[SCAN+rVV10] tetragonal cesium rubidium bromide (CsRbBr2) in P4/mmm, No. 123, at the lattice parameters of CsRbCl2: calculated lowest direct bandgap = 5.333 eV
[sX-LDA] MgHg2ZnTe4 in I-4, on the lattice of CdHg2ZnTe4: calculated lowest direct bandgap = 1.098 eV
[r²SCAN] wurtzite lithium bromide, 4.5 GPa: calculated lowest direct bandgap = 6.061 eV; vs lab value: LiBr (Fm-3m) at ambient pressure: optical gap = 7.2 eV (lowest absorption peak)
[r²SCAN] cubic V4Co4SiGe3 in P-43m, No. 215, 4 GPa: calculated lowest direct bandgap = 1.214 eV
[HSE] PbGe4SiN8 in I-4, +1.6% uniaxial strain along [001], other dimensions held: calculated lowest direct bandgap = 2.644 eV, E(ε) − E(0) = 2.395 meV/atom, stress along the uniaxial loading direction (positive for tension) = 4.399 GPa
[LDA] AgAlSe2O8 in C2/m: calculated lowest direct bandgap = 1.853 eV
[rev-vdW-DF2] tetragonal sodium copper carbide (NaCuC2) in P4/mmm, No. 123, -0.5% uniaxial strain parallel to [100]: calculated lowest direct bandgap = 1.022 eV
[CAM-B3LYP+SOC] tetragonal hafnium thorium bromide (HfThBr8) in I-4m2, No. 119: calculated lowest direct bandgap = 6.375 eV, G_H = 11.14 GPa, VRH-averaged elastic modulus E = 29.96 GPa, elastic tensor component C11 = 99.88 GPa, elastic tensor component C12 = 17.73 GPa, elastic tensor component C13 = 14.78 GPa